{"formula": "AgCoTeO₆", "sg": "Cc, no. 9", "xc": "DFT-HSE06", "calculated bandgap energy [eV]": 1.68}
{"formula": "intermetallic NbSn", "sg": "P2₁3, no. 198", "xc": "SevenNet-l3i5 (machine-learned potential)", "average volume per atom [Å³ per atom]": 20.4}
{"formula": "erbium titanium germanide (ErTiGe)", "sg": "P4/nmm, no. 129", "measured": "ordered moment = 8.6 μB (for Er, give or take 0.2, at 2 K, by neutron diffraction, on a powder)", "xc": "HISS", "density of states N(E) averaged over approximately EF ± 0.2 eV [states/eV per atom]": 1.125, "spin polarization P close to the Fermi level [%]": -89.42, "highest spin magnetic moment among all atomic sites [μB]": 2.312}
{"formula": "tantalum niobium carbide (TaNbC)", "sg": "Fmmm, no. 69", "xc": "optB88-vdW", "density of states N(E) averaged over approximately EF ± 0.2 eV [states/eV per atom]": 0.487}